Calculated properties

formula & symmetry & system & experiment & theory & remark & result \\
\hline
CaAl2Si2-type BaMg₂As₂ & - & - & - & r²SCAN+rVV10 and r²SCAN & - & directionally averaged high-frequency permittivity 7.84 \\
MgCd₃STe₃ & Amm2 & - & - & DFT (PBEsol) & without LO-TO splitting & maximum zone-center phonon frequency (no LO-TO splitting) 274 cm^-1 \\
Rh₆Zn₅Sb & Immm & - & - & DFT (r2SCAN) & - & B0 194 GPa \\
AlB2-type ScB2 & P6/mmm & - & a = 3.142, c = 3.508 Å (single crystal, 213 K, single-crystal X-ray diffraction) & DFT (PBE) & - & lattice parameter along the a axis 3.142 Å; length of lattice vector c 3.525 Å \\
LaAg₂BiO₂S₂ & P4mm & - & - & DFT (r2SCAN) & signs depend on the cell's orientation & linear electrooptic coefficient r51 (electronic only) -3.62 pm/V; linear electrooptic coefficient r13 (electronic only) -3.30 pm/V; linear electrooptic coefficient r33 (electronic only) 0.77 pm/V \\
Pt2Al3 & - & (11-20) film, about 8 Å thick & - & HLE17 & - & work function Φ 5.3 eV \\
Y₂VO₄(PO₄) & I4̄m2 & temp. 300 K & - & DFT (r2SCAN) & - & wavenumber below which vibrational modes carry 50% of the heat current 80 cm^-1; wavenumber below which vibrational modes carry 90% of the heat current 186 cm^-1 \\
Y2TiRh4P3 & P-4m2 & - & - & DFT (r2SCAN) & - & N_4d(EF) of Y in states/(eV·Y atom) 0.55; N_3d(EF) of Ti in states/(eV·Ti atom) 1.17; N_4d(EF) of Rh in states/(eV·Rh atom) 0.36; N_3p(EF) of P in states/(eV·P atom) 0.27 \\
Sr₂La₆Cu₃TiO₁₆ & Cmmm & - & - & DFT (r2SCAN) & - & formation energy relative to the convex hull 26 meV per atom; cohesion energy 6.14 eV/atom; crystal density 6.57 g/cm3 \\
PdAu₃Al & C2/m & neutral point defect Pd(Au) (next to 1 Al, 7 Au and 4 Pd), supercell size: 30 atoms, reference: pure elements & - & DFT (r2SCAN) & - & defect formation enthalpy ΔHf -0.3 eV \\
Ag₂ZnSnS₃ & Ima2 & - & - & r²SCAN+rVV10 & - & ΔEf -0.4 eV/atom \\
B₅PAs₃Sb & R3m & - & - & DFT (PBEsol) & - & B0 135 GPa \\
Ni₇Ge₃ & C2/m & - & - & DFT (r2SCAN) & - & width of the energy range where the principal components of Re ε differ in sign 0.00 eV; mean imaginary part of the interband dielectric function from 800 to 2500 nm 44 \\
Cu₂HgPbS₂Se₂ & Fmm2 & - & - & DFT (PBEsol) & - & mean density of states in a window of roughly ±0.2 eV centred on EF 0.303 states/eV per atom; G_VRH 18.15 GPa; polycrystalline Young's modulus (Hill) 49.71 GPa; Voigt-Reuss-Hill Poisson ratio ν_VRH 0.369; longitudinal sound velocity vl (polycrystalline) 3.599 km s⁻¹; polycrystalline transverse sound velocity 1.638 km s⁻¹ \\
Ce5Nd3N8 & R-3m & - & - & DFT (r2SCAN) & - & mean atomic volume 17 Å³ per atom \\
CoCu₅ & P4/mmm & - & - & DFT (PBEsol) & - & net magnetic moment μ 0.3 Bohr magnetons per atom \\
Mg₈Ag₂Sn & Imm2 & - & - & DFT (r2SCAN) & - & g(EF) 0.31 per eV per atom \\
ZnRh₂Te₄ & Fd3̄m & temp. 600 K & - & r²SCAN+rVV10 & - & median free path of the heat carriers 65 nm; median group speed of heat-conducting phonon modes 2.0 km s⁻¹; median phonon lifetime (heat-carrying modes) 27 ps \\
yttrium oxide fluoride & P4̄ & - & - & DFT (r2SCAN) & - & shear modulus μ 59 GPa; Young's modulus E 153 GPa \\
TiGeSi₂O₈ & Immm & biaxially strained by +1.6% in the (001) plane, cell otherwise fixed & - & r²SCAN+D3(BJ) & - & lowest Γ-point phonon frequency excluding acoustic modes (imaginary reported as negative) 127.9 cm^-1; average ε∞ 4.438; polarization-averaged long-wavelength refractive index 2.107 \\
Ir₇Ni & Fm3̄m & - & - & DFT (r2SCAN) & - & ΔEf 0.0 eV/atom \\
Pd₃Te₂ (021) [Cmcm]/ZrCl₂ (0001) [R3m] interface & - & - & - & r²SCAN+rVV10 & - & minimum interfacial distance 2.93 Å \\
CaYPdGa & Amm2 & - & - & DFT (r2SCAN) & - & electric field gradient Vzz at Ca -0.45 ×10²¹ V/m²; (Vxx − Vyy)/Vzz at the Ca site 0.22; Ca quadrupolar coupling magnitude 0.445 MHz; highest nuclear quadrupole resonance frequency of calcium 0.095 MHz; electric field gradient Vzz at Y -1.53 ×10²¹ V/m²; (Vxx − Vyy)/Vzz at the Y site 0.14 \\
Tl₂HgNpI₆ & R3 & - & - & r²SCAN+rVV10 shifted to the HSE06 gap & - & computed blueshift of the absorption onset from the bandgap 0.16 eV; direct-transition absorption onset at α = 10 × 10⁴ cm⁻¹ 2.60 eV; direct contribution to the absorption coefficient at 589 nm 2.4 per μm; ideal solar cell efficiency for a 0.5 μm thick absorber with direct absorption only 25.3 % \\